Compound	Space group	Case	Functional	Atomic volume [Å^3/atom]	measured
monoclinic Al3 C1	No. 14	-	r2SCAN	13.8	-
monoclinic Fe2 Ni2 Pt3	No. 8	-1% (010) biaxial strain	EAM (force field)	12.2	-
monoclinic Be1 Mg2 Te3	No. 9	-	HSEsol+SOC	28.9	-
Ru	-	-	LAK	14.1	volume = 13.57 Å³/atom (diffraction)
Ba11SnSiAs8	Iba2	-	r2SCAN+rVV10	34.3	-
monoclinic Ag1 Cl7 Rb2	No. 12	-	r2SCAN+rVV10	28.9	-
monoclinic Li3 O4 Ta1	No. 6	-	PBEsol	11.9	Li3 O4 Ta1 (C2/c): volume = 9.43 Å³/atom (293 K, diffraction)
orthorhombic Ba1 Te4 Tm2	No. 62	-	r2SCAN+rVV10	34.3	volume = 34.16 Å³/atom (diffraction)